DFT results

DFT-r2SCAN gives Zr₂Ta₂FeCo in P42₁2 (superlattice, 1/1 stacking) a cell volume per atom of 16.7 Å3/atom.
r²SCAN+rVV10 predicts that Ba₂AuUS₅ in Cmc2₁ has a cell volume per atom of 25.8 Å3/atom.
DFT-HSE06 gives TaVNi₆ in Cmmm ([100] axis strained uniaxially by +3%) a cell volume per atom of 11.5 Å3/atom.
HSE06+D3 predicts that KCOF3 in P21/c has a cell volume per atom of 13.8 Å3/atom.
SevenNet-0 (machine-learned potential) predicts that V4MoW3 in Fmmm has a cell volume per atom of 14.9 Å3/atom.
Experiment gives Ba2CuF6 (Cmce) a volume of 15.09 Å³/atom (diffraction). DFT (LDA) predicts that Ba₂CuF₆ in I4/mmm (remark: doubtful) has a cell volume per atom of 13.6 Å3/atom.
DFT-PBEsol gives RbAgC₂ in P4/mmm a cell volume per atom of 25.9 Å3/atom.
In experiments on FeGeO3 (C2/c), the volume is 11.36 Å³/atom (diffraction). rVV10 predicts that FeGeO3 in Pmma (remark: doubtful: two programs disagree under rVV10) has a cell volume per atom of 12.0 Å3/atom.
DFT-r2SCAN gives Li₂SrPaF₈ in I-4 a cell volume per atom of 13.4 Å3/atom.
DFT-r2SCAN predicts that HgBe₂Te₃ in Fdd2 has a cell volume per atom of 26.3 Å3/atom.
DFT-r2SCAN gives Rh₄ZnB₃ in Pmmm a cell volume per atom of 11.1 Å3/atom.
DFT-PBEsol predicts that ZnIn₆SiN₈ in P-42m has a cell volume per atom of 14.1 Å3/atom.